ScMnB4 in Cmmm
functional: r²SCAN
formation energy: -0.70 eV atom⁻¹

MgAl2S4 in I-4
functional: DD-RSH-CAM
theoretical lowest direct band-to-band transition energy minus band gap in DD-RSH-CAM: 0.08 eV

FeZrF$_6$ in R-3
functional: r²SCAN
crystallographic density D$_x$: 3.51 g/cm^3
decomposition energy ΔE$_d$ (compound minus competing phases): 24 meV atom⁻¹
atomization energy per atom: 5.35 eV atom⁻¹

ThZnGa in P-6m2
functional: isotropic Eliashberg theory in PBEsol
isotropic Eliashberg T$_c$: 3.1 K

Mg$_2$InVO$_6$ in Cc
functional: PET-OMAD-S (machine-learned potential)
frequency of the lowest Γ-point optical mode (negative values denote imaginary frequencies): 76.55 cm^-1

FeS in P321
functional: HSE06
formation energy: -0.78 eV atom⁻¹
experiment: FeS (α, P-62c): formation enthalpy -95.12 kJ/mol

CaMg2N2 in P-3m1, temperature: 300, carriers: holes, doping: 19
functional: AMSET in r²SCAN with spin-orbit coupling
hole mobility at 300 K (AMSET): 19 cm² V⁻¹ s⁻¹
thermoelectric power from AMSET for 10¹⁹ holes/cm³ at 300 K: 356 uV/K
AMSET power factor S²σ at optimal hole doping at 300 K: 27.0 μW/(cm K²)

OsBeGe in P4/nmm
functional: r²SCAN
volume: 12.6 Å³ per atom

BaAuF in P4/nmm
functional: HSE06
theoretical E$_g$^dir: 2.01 eV
theoretical band gap in the presence of spin-orbit coupling: 1.57 eV

ZrTaCN in P4/mmm
functional: PBEsol
near-Fermi-level density of states (DOS, window half-width ≈ 0.2 eV): 0.324 states/eV per atom
average electron speed at the Fermi level: 8.843 10⁵ m/s
Voigt–Reuss–Hill shear modulus: 193.7 GPa
VRH Young's modulus: 478.9 GPa
stiffness matrix element C11: 564.6 GPa
stiffness matrix element C12: 247.1 GPa

Au$_2$ReBr$_6$ in P-1
functional: r²SCAN+rVV10
crystallographic density D$_x$: 6.92 g/cm^3
decomposition energy ΔE$_d$ (compound minus competing phases): 68 meV atom⁻¹
atomization energy per atom: 2.93 eV atom⁻¹

AlCrWO$_6$ in P4$_2$nm
functional: r²SCAN+U
G: 129 GPa
elastic modulus: 328 GPa

Ti$_2$AgAl in P3m1
functional: PBEsol
frequency of the lowest Γ-point optical mode (negative values denote imaginary frequencies): 83.33 cm^-1
basal-plane resistivity due to electron-phonon scattering at 300 K: 60.56 μΩ·cm
ρ$_c$ (phonon-limited, 300 K): 404.3 μΩ·cm
dimensionless electron–phonon coupling λ$_{el}$-ph: 0.448
electronic MFP λ$_e$ (T = 300 K): 2.887 nm

Ca$_4$CoO$_5$ in R3m
functional: r²SCAN+U+rVV10
crystallographic density D$_x$: 3.81 g/cm^3

h-MgO in P63/mmc
functional: DD-r²SCANH
DD-r²SCANH direct–fundamental gap difference E$_g$,dir − E$_g$: 0.00 eV

ordered W$_{0.5}$Mo$_{0.5}$Te$_2$ in Cm, 2D form, 2-layer-thick film
functional: r²SCAN+rVV10
cleavage energy: 0.36 J m-2

cubic Laves phase Au$_2$Pb
functional: PBEsol
v$_L$ (polycrystal): 2.930 km s⁻¹
speed of sound (shear waves, polycrystal): 1.205 km s⁻¹
Debye characteristic temperature from elastic data: 147.2 K
experiment: Au2Pb (orthorhombic distorted Laves phase, Pbcn): Debye temperature 139.6 K (single crystal, calorimetric, specific heat)

Cs$_3$As$_2$Br$_9$ in P-3m1
functional: r²SCAN+rVV10
crystallographic density D$_x$: 4.46 g/cm^3
decomposition energy ΔE$_d$ (compound minus competing phases): -55 meV atom⁻¹
atomization energy per atom: 2.80 eV atom⁻¹

BaYCuS3 in Cmcm
functional: r²SCANh
theoretical E$_g$^dir: 2.26 eV
crystallographic density D$_x$: 4.62 g/cm^3
decomposition energy ΔE$_d$ (compound minus competing phases): -58 meV atom⁻¹

HfWVC$_2$ in R3m
functional: SevenNet-0 (machine-learned potential)
remark: without LO-TO splitting
highest Γ-point phonon frequency: 646 cm^-1

Li$_8$GdCu in Pmma
functional: r²SCAN
remark: the magnetic order is undecided
site magnetic moment (max.): 7.20 Bohr magnetons
net magnetization: 0.00 T
magnitude of the spin polarisation of the Fermi-level density of states: 0.0 %
energy of the lowest non-ferromagnetic order relative to the ferromagnetic state: -2 meV per magnetic atom

K$_2$PtC$_2$ in P-3m1
functional: r²SCAN+rVV10
formation energy: -0.14 eV atom⁻¹

zinc-blende InP, +0.75% (001) biaxial strain
functional: PBEsol
E(ε) − E(0): 0.757 meV atom⁻¹
mean biaxial stress (tension positive): 0.652 GPa

GeO$_2$ in R3, gap: G0W0
functional: the Bethe-Salpeter equation (on r²SCAN's bands, from G0W0's gap)
theoretical optical gap (first bright exciton, based on the G₀W₀ band gap): 6.10 eV

Pb$_4$HgTe$_5$ in R-3m, temperature: 600
functional: self-consistent phonons (a learned potential corrected by r²SCAN+rVV10, on DFT's structure as the potential relaxed it when warm)
lowest static phonon frequency in the supercell at 600 K (SCPH, r2SCAN-corrected potential): -20 cm^-1
SCPH static frequency of the lowest cell-doubling phonon at 600 K with an r2SCAN-corrected MLIP: -20 cm^-1
static frequency of the lowest-lying zone-centre optic mode at 600 K by SCPH with an interatomic potential corrected to the r2SCAN level: 14 cm^-1
degree of anharmonicity at 600 K (SCPH, machine-learned potential corrected to r2SCAN+rVV10): 0.54
equilibrium volume at 600 K (SCPH, r2SCAN-corrected MLIP): 34.01 Å³ per atom

Th$_4$BC$_3$ in Pm-3m
functional: r²SCAN
magnetic moment: 0.00 Bohr magnetons per atom

inverse Heusler Mn$_2$RuGa
functional: r²SCAN
crystallographic density D$_x$: 8.40 g/cm^3
decomposition energy ΔE$_d$ (compound minus competing phases): -43 meV atom⁻¹
atomization energy per atom: 4.19 eV atom⁻¹
total DOS at the Fermi energy: 0.34 per eV per atom

SrSn$_3$S$_4$ in R3m
functional: r²SCAN+rVV10
volume: 26.5 Å³ per atom

B$_4$PAsSb$_2$ in I-42m
functional: PBEsol
remark: doubtful
mean high-frequency relative permittivity: 10.99
mean phonon thermal conductivity κ$_{ph}$ at a temperature of 300 K: 151.0 W/mK
300 K lattice thermal conductivity (LTC) transverse to the c axis: 161.5 W/mK
lattice thermal conductivity in the c direction at 300 K: 129.9 W/mK
lattice thermal conductivity (κ$_{xx}$ + κ$_{yy}$ + κ$_{zz}$)/3 at 300 K with one isotope per element: 170.5 W/mK
isotropically averaged refractive index n(λ → ∞): 3.315

Ru$_2$RhNi in P3m1
functional: PBE
near-Fermi-level density of states (DOS, window half-width ≈ 0.2 eV): 1.275 states/eV per atom
average electron speed at the Fermi level: 3.217 10⁵ m/s
direction-averaged Drude plasma frequency: 6.312 eV
Drude ħω_p (ab-plane component): 6.542 eV
intraband plasma energy for polarisation parallel to the c axis: 5.825 eV
direction-averaged resistivity scaling figure of merit (ρ$_{0λ}$): 5.571 10⁻¹⁶ Ω m²

CdZnSnO$_4$ in Imma, -0.8% (010) biaxial strain
functional: PBEsol
E(ε) − E(0): 1.272 meV atom⁻¹
mean biaxial stress (tension positive): -1.765 GPa

Li$_3$BiSe$_2$Br$_2$ in R-3m
functional: r²SCAN+D4
crystallographic density D$_x$: 5.06 g/cm^3
decomposition energy ΔE$_d$ (compound minus competing phases): 13 meV atom⁻¹